{"formula": "Br₅IRb₂Tc", "sg": "I4mm", "xc": "r2SCAN+rVV10", "maximum spin moment within an atomic sphere [μB]": 2.21}
{"formula": "BeCu₂GeS₄", "sg": "I4̄", "xc": "HSE06", "volume per atom [Å3/atom]": 17}
{"formula": "BaP₂", "sg": "P2₁/c", "xc": "r2SCAN + spin-orbit coupling", "remark": "The undoped crystal's own electrons and holes change the coefficient by 10 μV/K or more up to 10¹⁸ per cm³ at 600 K and up to 10¹⁹ at 900 K, and the second set's often at heavier doping and lower temperature too. Those values hang on the gap, and on giving electrons and holes the same relaxation time. r2SCAN usually makes a gap too narrow. HSE06 gives these bands a gap of 1.12 eV", "intrinsic conductivity per unit relaxation time (σ/τ) at T = 600 K [×10¹⁸ per Ω m s]": 0.0036, "intrinsic conductivity per unit relaxation time (σ/τ) at T = 900 K [×10¹⁸ per Ω m s]": 0.080}
{"formula": "HoInZn", "sg": "P6₃/mmc", "xc": "r2SCAN", "CIE 1976 lightness": 71, "a*": 6, "CIELAB yellow-blue coordinate b*": -1, "chroma C*": 6}
{"formula": "Li₃N₄Sr₂Ta", "sg": "Pnnm", "xc": "r2SCAN", "Li root mean square displacement (1D RMSD) at 0 K [angstrom]": 0.082, "Sr root mean square displacement (1D RMSD) at 0 K [angstrom]": 0.042, "Ta root mean square displacement (1D RMSD) at 0 K [angstrom]": 0.028, "N root mean square displacement (1D RMSD) at 0 K [angstrom]": 0.060}
{"formula": "WFe3Si2", "sg": "P4/mmm", "xc": "r2SCAN", "shear modulus G [GPa]": 149, "Young's modulus E [GPa]": 366, "Poisson's ratio ν": 0.23, "density [g/cm^3]": 10.1, "bulk modulus under hydrostatic loading [GPa]": 225, "Ranganathan–Ostoja-Starzewski anisotropy index": 0.15}
{"formula": "SrNdCuSe3", "sg": "Cmcm", "xc": "r2SCAN+rVV10", "energy offset between the first and second valence bands [eV]": 0.00}
{"formula": "Ag3(SeO4)F", "sg": "P-43m", "xc": "r2SCAN", "averaged LO-phonon energy ELO [meV]": 34}
{"formula": "barium aluminum borate difluoride", "sg": "P6̄2c", "case": "Al-site vacancy (V_Al)", "xc": "r2SCAN with HSE06 band edges", "N_unpaired (q = +2)": 1, "N_unpaired (q = +1)": 0.00, "N_unpaired (q = 0)": 3, "N_unpaired (q = -1)": 2, "N_unpaired (q = -2)": 1, "N_unpaired (q = -3)": 0.00}
{"formula": "Ca2NbO4", "sg": "Pbam", "case": "(101) surface", "xc": "r2SCAN", "surface energy per unit area [J m⁻²]": 1.0}
{"formula": "CaV2O6", "sg": "C2/m", "case": "Nd on Ca's site, in the growth that favours it most", "xc": "r2SCAN with HSE06 band edges", "remark": "further charges may be stable", "formation energy with the Fermi level at midgap [eV]": -0.10}
{"formula": "Co2SiO4", "sg": "Pnma", "xc": "r2SCAN", "shear modulus G [GPa]": 60, "Young's modulus E [GPa]": 159, "measured": "shear modulus = 62 GPa (ultrasonic resonance)"}